Calculated properties

According to r2SCAN, bismuth oxyselenide (I4/mmm) has a volume of 19 Å³/atom. Experimentally, it has a volume of 18.49 Å³/atom (diffraction).
According to r2SCAN+SOC, holes in GaAl3N4 (Pmn21) has a Seebeck coefficient at 600 K (doping 1e+18 per cm³) of 692 μV/K, a Seebeck coefficient at 600 K (doping 1e+19 per cm³) of 495 μV/K, a Seebeck coefficient at 600 K (doping 1e+20 per cm³) of 305 μV/K and a Seebeck coefficient at 600 K (doping 1e+21 per cm³) of 159 μV/K.